PbSnGe2Te6 in #149 by HSE12s+SOC -> calculated band gap 0.0 eV
BeCd3S4 in #121 by GW (G0W0@r2SCAN) -> calculated band gap 3.0 eV
WNb6TaC4 in #156, +1% biaxial strain parallel to (0001) by PBEsol+DMFT -> calculated band gap 0.0 eV
Al2GaN3 in #129, +1.2% biaxial strain parallel to (110) by HSE06 -> calculated band gap 3.5 eV; vs experiment: Al2GaN3 (alloy, P63mc): band gap = 4.87 eV (film, optical transmittance and reflectance)
CeSbTe in P4/nmm by HSE06 -> calculated band gap 0.0 eV
Al2LuLaO6 in #123, at p = 12 GPa by PBEsol -> calculated band gap 3.2 eV
TiFe14Al in Cmmm by r2SCAN -> calculated band gap 0.0 eV
LaVO4 in I41/a by DD-RSH-CAM with spin-orbit coupling -> calculated band gap 6.0 eV; vs experiment: LaVO4 (monoclinic monazite, P21/c): band gap = 3.5 eV (powder)
Al2Te5 in C2/m by HSE06 -> calculated band gap 1.4 eV
wolframite-type WMgO4 by HSEsol -> calculated band gap 4.8 eV; vs experiment: band gap = 4.06 eV (wolframite, direct, optical absorption)
TlPF6 in R-3, on the lattice of TlAsF6 by r2SCAN (remark: doubtful: two programs disagree under PBEsol) -> calculated band gap 6.7 eV
ZnMoNb2 in #123 by PBEsol+SOC -> calculated band gap 0.0 eV
RbAtBr4 in #15 by HSE06 -> calculated band gap 2.8 eV
C6H8N8O8 in #12, at p = 3 GPa by vdW-DF3-opt2 -> calculated band gap 1.0 eV
gamma''-Ni3Nb, +1% [001] uniaxial strain by mTASK -> calculated band gap 0.0 eV
VNbSrO6 in #19 by r2SCAN -> calculated band gap 2.7 eV
CdMgSSe in #160, -0.75% [0001] uniaxial strain by DD-r2SCANH -> calculated band gap 2.9 eV
CdCl2-type CoCl2 in R-3m by B3LYP (remark: it relaxed far from the starting structure) -> calculated band gap 4.1 eV; vs experiment: optical gap = 3.35 eV (single crystal, charge-transfer absorption edge)
Ba4O3 in #166 by r2SCAN -> calculated band gap 0.0 eV
Mo2TiNb in #44 by HSE06 -> calculated band gap 0.0 eV
Nb2CaO4 in #57 by HSE06 -> calculated band gap 2.1 eV
Cd5FeY in #123, +0.8% biaxial strain parallel to (110) by HSE12 (remark: not the ground state) -> calculated band gap 0.0 eV
CdTiS3O12 in #161 by HSE06 -> calculated band gap 4.0 eV
BiInKH in #156 by r2SCAN50 (remark: doubtful) -> calculated band gap 2.6 eV